When cubic perovskite MgKF$_3$ (at 9 GPa) is calculated with GGA-PBEsol, the wavenumber of the lowest-lying optical phonon at the Brillouin zone centre (negative if imaginary) is 186.7 1/cm, the isotropic average of the lattice thermal conductivity tensor at 300 K is 10.06 W/mK and the κ$_l$,avg (300 K, no isotope scattering) is 10.21 W/mK. When MgKF3 (Pm-3m) at ambient pressure is measured, the thermal conductivity is 10 W/(m K) (295 K).
When monoclinic BaYBO$_6$C (No. 11) is calculated with r²SCAN, the bulk elastic modulus is 80 GPa.
When monoclinic B$_2$O$_3$ (No. 5) is calculated with r2SCAN+rVV10, the net magnetic moment μ is 0.00 μB/atom.
We ran r2SCAN+U on Mn2Mo2O9 (R-3) and found that its volume per atom is 20.5 Å³ per atom.
We ran r2SCAN+rVV10 on BaI2 (Fm-3m) and found that its calculated smallest valence-to-conduction band separation at the same k-point is 3.88 eV.
We ran PET-MAD-S 1.6 (machine-learned potential) on tetragonal RuTiGe (No. 129) and found that its volume per atom is 16.1 Å³ per atom.
When TaW2Mo (F-43m) is calculated with GGA-PBEsol, the Debye temperature Θ$_D$ from the average sound velocity is 365.1 K.
When rhombohedral AlNi$_2$Si$_3$ (No. 160) is calculated with r²SCAN, the density ρ is 4.78 g/cc, the energy above the convex hull of competing phases is -22 meV atom⁻¹, the cohesive energy is 4.96 eV/atom and the N(E$_F$) is 0.16 per eV per atom.